DFT results

CoNb₂N₃ [P6̄2m, hexagonal] by DFT (r2SCAN) => ΔH_f -0.90 eV atom⁻¹
Ba₂ScCl₇ [P2₁, monoclinic] by r2SCAN+rVV10 => number of 5p electrons per barium atom in filled states 6.0, barycentre of the filled part of the Ba 5p band referenced to the valence band edge E_v -10.90 eV, number of 3d electrons per scandium atom in filled states 1.5, number of 3p electrons per chlorine atom in filled states 5.6, barycentre of the filled part of the Cl 3p band referenced to the valence band edge E_v -1.59 eV
ScAlO₃ perovskite, at T = 600 K by DFT (r2SCAN) => third-order force as a percentage of the second-order force for classical thermal displacements 16, 100 × τ_4ph⁻¹/τ_total⁻¹ for heat-carrying modes 12, percentage of κ_lat carried by phonon coherences 19
CaMg₂Sb₂ [P3̄m1, trigonal], +0.5% strain applied along the [112̄0] axis by BLYP => mean atomic volume 30.1 Å³ per atom [measured: unstrained CaMg2Sb2 (P-3m1): volume = 28.51 Å³/atom (diffraction)]
Fe₂PtGa [F4̄3m, cubic] by DFT (r2SCAN) => density of states at the Fermi level with spin-orbit coupling 0.48 per eV per atom
ordered Hf₀.₅Ti₀.₅GeSb [P4mm, tetragonal] by DFT (r2SCAN) => Ti quadrupolar coupling magnitude 11.0 MHz, position of the highest-frequency peak in the titanium NQR spectrum 2.36 MHz, V_zz(Ge) -15.0 ×10²¹ V/m², EFG asymmetry parameter η at the Ge site 0.04, Ge quadrupolar coupling magnitude 70.9 MHz, position of the highest-frequency peak in the germanium NQR spectrum 11.8 MHz
GeN₂Br₂ [C2/m, monoclinic] by r2SCAN+rVV10 => convex hull distance ΔE_hull 62 meV atom⁻¹, cohesion energy 3.66 eV atom⁻¹, density ρ 3.29 g cm⁻³
SrSnO₃ [Imma, orthorhombic], Fe dopant on a Sn site, sublattice concentration 1/6 by hybrid DFT (HSE06) => theoretical largest eigenvalue gap in the neighborhood of the Fermi level 1.269 eV, theoretical gap between the highest occupied and lowest unoccupied levels 0.909 eV, total spin moment per cell 4 Bohr magnetons, highest spin moment of any atom 3.556 Bohr magnetons [measured: SrSnO3 (Pnma): optical gap = 3.88 eV (298 K, direct allowed transition, undoped, UV-visible absorption)]
CrSn2 [Fddd] by DFT (r2SCAN) => asymptotic Curie temperature -895 K
K₃Mg₂US₆ [C2/m, monoclinic] by DFT (r2SCAN) => depth of the other spin channel's band edge below the valence band maximum 0.58 eV, opposite-spin CBM relative to the overall CBM 0.35 eV
Ba₄Sn₃MoO₁₂ [I4/mmm, tetragonal] by r2SCAN+U => number of 4d electrons per molybdenum atom in filled states 3.8, barycentre of the filled part of the Mo 4d band referenced to the valence band edge E_v -3.72 eV, number of 2p electrons per oxygen atom in filled states 5.2, barycentre of the filled part of the O 2p band referenced to the valence band edge E_v -3.19 eV
MnCo₃Ga₄ [P4/mmm, tetragonal] by PBEsol+DMFT => max. long-lived d moment (PM state) 2.387 Bohr magnetons, instantaneous d-shell moment (maximum over sites) 2.861 Bohr magnetons
C₈H₁₂O₄S [P2₁, monoclinic] by r2SCAN+SOC => spin splitting of the valence band 0.00 meV, energy separation of the spin-split conduction bands 0.00 meV
ThSe₃ [P2₁/m, monoclinic], at T = 600 K by r2SCAN+rVV10 => a-axis lattice thermal conductivity 1.4 W/(m·K), phonon thermal conductivity along b 2.1 W/(m·K), c-axis lattice thermal conductivity 0.37 W/(m·K)
amorphous Sn₁₉.₁Si₁₀.₂Al₄.₈O₆₅.₉ by r2SCAN+rVV10 (remark: a learned potential made the glass; this method failed its lab check; its conductivities tend to be low) => AF thermal conductivity at 300 K 0.679 W/(m·K), thermal diffusivity D at T = 300 K 0.305 mm²/s
Y₃IrI₃ [P2₁/m, monoclinic] by r2SCAN+rVV10 (remark: metallic, and in good metals electrons carry most of the heat) => Pugh's ratio B/G 1.54, P-wave velocity V_P 2.91 km s⁻¹, shear sound velocity 1.71 km s⁻¹, average sound velocity 1.90 km s⁻¹, Debye temperature 178 K, κ_L,min 0.35 W/(m·K)
Sn₂O(CN₂) [Pccn, orthorhombic], Si dopant on a N site by r2SCAN with HSE06 band edges => number of unpaired electrons (q = +3) 0.00, number of unpaired electrons (q = +2) 1, number of unpaired electrons (q = +1) 0.00, number of unpaired electrons (q = -1) 0.00
BiSc₂TaO₈ [Cmmm, orthorhombic] by r2SCAN shifted to the HSE06 gap => theoretical absorption onset energy minus bandgap 0.62 eV, photon energy at which the direct absorption coefficient reaches 10 μm⁻¹ 3.24 eV, optical absorption coefficient for vertical transitions at a wavelength of 589 nm 0.053 per μm, ideal solar cell efficiency η (thickness L = 0.5 μm, direct absorption) 9.9 %
CoAu₂Ni₃Si₆ [P4mm, tetragonal] by DFT (r2SCAN) => mean atomic volume 13.0 Å³ per atom
KPbNpCl₆ [P3̄1c, trigonal] by r2SCAN+rVV10 => abs(m_spin) on Np (SOC) 3.56 Bohr magnetons
P4/nmm BaHCl(001) on P42/mnm MnF2(100) by r2SCAN+rVV10 => work per unit area to separate the interface into two free surfaces 0.42 J m⁻², minimum distance across the interface d_min 2.55 Å, interfacial dipole energy -0.82 eV
CsCoInF₆ [Imma, orthorhombic] by hybrid DFT (HSE06) => largest unsigned sphere-projected magnetic moment among cobalt sites 2.63 Bohr magnetons
Sc(NH3)3Cl3 [P-1] by r2SCAN+rVV10 shifted to the HSE06 gap => principal refractive index at 589 nm (47° from a) 1.68, n(589 nm) at 40° from c 1.69, index of refraction at 28° to the b-axis for a wavelength of 589 nm 1.70
modderite (CoAs) by r2SCAN+SOC => magnetic anisotropy energy (MAE) 0.0042 meV per magnetic atom, spin magnetization 0.15 T
Fr₃TiF₆ [Immm, orthorhombic] by hybrid DFT (HSE06) => theoretical VBM–CBM gap 2.62 eV
KCuPd₂F₈ [P1̄, triclinic] by DFT (r2SCAN) => nearest-neighbour bond length d(Cu–F) 1.89 Å, nearest-neighbour bond length d(Pd–F) 1.93 Å, nearest-neighbour bond length d(K–F) 2.54 Å
LaYPdAu [F4̄3m, cubic] by DFT (r2SCAN) => nearest-neighbour bond length d(La–Au) 3.15 Å, nearest-neighbour bond length d(La–Pd) 3.15 Å, nearest-neighbour bond length d(Y–Pd) 3.15 Å
Sn₃W(PO₄)₆ [R3, rhombohedral] by DFT (r2SCAN) => modulus of elasticity in shear 40.6 GPa, Young's modulus E 98.8 GPa, Poisson's ratio σ 0.22, density ρ 3.93 g cm⁻³, K 57.7 GPa, elastic anisotropy index Aᵁ 0.70
CaZn₂GeSi [I4̄m2, tetragonal] by r2SCAN+SOC => D(E) averaged from about 0.2 eV below to about 0.2 eV above E_F 0.164 states/eV per atom
Bi2Te3 [Fmm2] by r2SCAN+rVV10 (remark: elastically unstable) => elastic modulus c11 59.3 GPa, elastic modulus c12 20.3 GPa, elastic modulus c13 21.0 GPa, elastic modulus c22 35.6 GPa, elastic modulus c23 11.2 GPa, elastic modulus c33 53.7 GPa
V₂MoAu [P4/nmm, tetragonal] by DFT-PBEsol => bulk elastic modulus 214 GPa
C26H20B2Br2N4O4 [P-1] by r2SCAN+rVV10 => mean atoms-in-molecules (AIM) charge on C 0.11 e, mean atoms-in-molecules (AIM) charge on H 0.19 e, mean atoms-in-molecules (AIM) charge on B 2.31 e, mean atoms-in-molecules (AIM) charge on O -1.45 e, mean atoms-in-molecules (AIM) charge on N -1.28 e, mean atoms-in-molecules (AIM) charge on Br -0.13 e